compound, space group, system, method, remark, average electron effective mass [m_0], experimental value
AlB2N2P, I-4m2, -, DFT (PBE), -, 0.36, -
zinc-blende CdSe, F-43m, -, DFT (PBE), -, 0.05, "CdSe (F-43m): electron mass 0.119 m_e (film, doped, 10.5 nm, 4.2 K, cyclotron resonance)"
zinc-blende AlAs, F-43m, "-3.6% uniaxial strain along [110], other dimensions held", DFT (PBEsol), doubtful, 0.31, "unstrained AlAs (zinc blende, F-43m): electron mass 0.71 m_e (density-of-states)"
NaCl, -, pressurized to 4 GPa, revPBE, -, 0.40, -
B1 CaS, -, pressurized to 1 GPa, DFT (r2SCAN), -, 0.43, -
wurtzite AlSb, P63mc, -, PBEsol+D3(BJ), doubtful, 0.15, AlSb (F-43m): electron mass 0.39 m_e (300 K)
InOI, Pca21, -, DFT (r2SCAN), -, 0.30, -
CdS, Cmc21, -, GLLB-SC, -, 0.17, CdS (phase not stated): electron mass 0.2 m_e (isotropic)
ordered Mg0.5Zn0.5Se, P3m1, -, DFT (PBEsol), -, 0.13, -
LaRbS2, R-3m, at the lattice parameters of KLaS2, TASK, -, 0.71, -
In2ScYN4, Pmm2, +1.6% uniaxial deformation along [100], mBJ, -, 0.26, -
α-BeO, -, pressurized to 12 GPa, DFT-LDA, -, 0.72, -
InAl2P2As, P3m1, -, DFT (PBEsol), -, 0.34, -
LiBGeO4, I-4, "(001) biaxial strain, ε = +0.8%", r²SCAN+rVV10, -, 0.58, -
2H-Si, -, -, rSCAN, -, 0.27, Si (phase not stated): electron mass 0.19 m_e (smallest effective mass)
B4 MgO, -, -, DFT (r2SCAN), -, 0.37, -
ordered CdSi0.5Ge0.5As2, I-4, -, GLLB-SC, -, 0.04, -
NbBiO4, P2/c, -, DFT (r2SCAN), -, 1.38, -
In4AlSb5, Imm2, on the lattice of Ga4AlSb5, DFT (PBE), -, 0.05, -
ordered NaBr0.75Cl0.25, Pm-3m, -, rSCAN, -, 0.34, -
3C-SiC, -, -, DFT (PBE), -, 0.29, electron mass 0.31 m_e (zincblende)
Cr2TlNaO8, I-4, -, DFT (r2SCAN), -, 0.86, -
Al5Ga3C2O8, P1, -, DFT (PBEsol), -, 0.35, -
AlN, -, "(0001) in-plane biaxial strain of +2%, no out-of-plane cell relaxation", DFT (PBEsol), -, 0.28, -